DFT results

crystal	space group	functional	estimated Stokes shift of Ce³⁺ [eV]	estimated width of each of Ce³⁺'s two emission bands at 300 K [meV]
BaSc$_{2}$O$_{4}$	C2/c, #15	an estimate of Ce³⁺'s light (r2SCAN+U ΔSCF and a learned potential's force constants)	0.81	358
CaLu$_{2}$O$_{4}$	Pnma, #62	an estimate of Ce³⁺'s light (PBEsol ΔSCF and a learned potential's force constants)	0.44	261